First-principles data

Task: estimate the r2SCAN meta-GGA result for 211 MAX phase Ti2AlC.
Answer: rigidity modulus 124 GPa and Young's modulus (Y) 289 GPa
Experiment gives it a shear modulus of 118 GPa (polycrystal, ultrasonic speeds of sound) and a Young's modulus of 277 GPa (MAX phase).

Q: What does r2SCAN meta-GGA give for TiCuSn2 in P4/nmm, No. 129?
A: The rigidity modulus is 39.0 GPa, the Young's modulus (Y) is 103 GPa, the Poisson's coefficient ν is 0.33, the ρ_calc is 7.77 g/cm3, the bulk modulus B is 98.8 GPa and the universal anisotropy factor AU is 0.20.

Task: estimate the DFT (PBEsol) result for NiGa in P213, No. 198.
Answer: rigidity modulus 69 GPa and Young's modulus (Y) 183 GPa

Task: estimate the r2SCAN meta-GGA result for Pd8Zn2Sb in C2/m, No. 12.
Answer: rigidity modulus 42 GPa and Young's modulus (Y) 115 GPa

Q: What does r2SCAN meta-GGA give for Mn2Rh in I4/mmm, No. 139?
A: The rigidity modulus is 72 GPa and the Young's modulus (Y) is 184 GPa.

Task: estimate the r2SCAN meta-GGA result for Mg2Ge2As3P in C2, No. 5.
Answer: rigidity modulus 31 GPa and Young's modulus (Y) 79 GPa

Q: What does r²SCAN+rVV10 give for CsSn2Cl5 in I4/mcm?
A: The rigidity modulus is 10.0 GPa, the Young's modulus (Y) is 24.8 GPa, the Poisson's coefficient ν is 0.24, the ρ_calc is 3.78 g/cm3, the bulk modulus B is 15.3 GPa and the universal anisotropy factor AU is 0.44.

Task: estimate the r²SCAN+rVV10 result for Y3GaS6 in Cmc21, No. 36.
Answer: rigidity modulus 34 GPa and Young's modulus (Y) 87 GPa